First-principles data

| compound | symmetry | case | method | result | experiment |
|---|---|---|---|---|---|
| Sc10Ge3Te3 | P-62m | - | DFT (r2SCAN) | saturation magnetic polarisation Js 0.11 T; spin polarization P at the Fermi energy 11 % | - |
| IrP2 | P21/c | - | HSE06 + SOC | intrinsic conductivity normalised by the scattering time τ along the axis of highest σ at 600 K 8.7e-05 ×10¹⁸ per Ω m s; intrinsic conductivity normalised by the scattering time τ along the axis of highest σ at 900 K 0.0073 ×10¹⁸ per Ω m s; undoped σ/τ along the second-best conducting axis at 600 K 7.3e-05 ×10¹⁸ per Ω m s; undoped σ/τ along the second-best conducting axis at 900 K 0.0061 ×10¹⁸ per Ω m s; undoped electrical conductivity over relaxation time along the third principal axis at 600 K 5.4e-05 ×10¹⁸ per Ω m s; undoped electrical conductivity over relaxation time along the third principal axis at 900 K 0.0051 ×10¹⁸ per Ω m s | - |
| AgC4N3 | Ima2 | - | r2SCAN+rVV10 | bulk-to-shear modulus ratio 6.89; longitudinal acoustic velocity 3.55 km/s; shear wave velocity 1.24 km/s; average sound velocity 1.41 km/s; θ_Debye 171 K; theoretical minimum κL 0.56 W m⁻¹ K⁻¹ | - |
| B2AsP | P-4m2 | Be on B's site, in the growth that favours it most | r2SCAN with HSE06 band edges | energy of defect formation with the Fermi level at the gap centre 0.85 eV | - |
| Ba₈Rh₃RuO₁₆ | I4/mmm, #139 | - | DFT (r2SCAN) | Weiss temperature 103 K | - |
| Hg₃Be₃Se₄Te₂ | P3m1, #156 | - | DFT-PBEsol | min. optical phonon freq. at Γ (imag. as negative) 18.74 1/cm | - |
| Ni13Ga9 | C2/m | - | DFT (r2SCAN) | average volume per atom 11.9 Å³ per atom | volume = 12.32 Å³/atom (diffraction) |
| W(110) on ZnF2(110) (rutile structure) | - | - | r2SCAN+rVV10 | equilibrium interfacial distance d0 2.07 angstrom | - |
| Hf₅Ge₃B | P6₃/mcm, #193 | - | DFT (r2SCAN) | ε2^inter(0.5 eV) 67; ε2^inter(0.75 eV) 26; ε2^inter(1 eV) 18; ε2^inter(1.25 eV) 19; ε2^inter(1.5 eV) 16; ε2^inter(2 eV) 15 | - |
| CaCoGeO₄ | Pnma, #62 | - | r2SCAN+U | hull distance 0.0 meV per atom; calculated density 4.33 g/cm³ | - |
| CaZn₂P₂(0001) on top of rhombohedral MoS₂(0001) | - | - | r2SCAN+rVV10 with HSE06 band edges | band offset VBM(CaZn₂P₂) − VBM(MoS₂) 0.797 eV; band offset CBM(CaZn₂P₂) − CBM(MoS₂) 0.882 eV | - |
| zinc-blende boron arsenide | F4̄3m, #216 | Hᵢ diffusion, singly positive | hybrid DFT (HSE06) | migration barrier in all three dimensions 0.73 eV | - |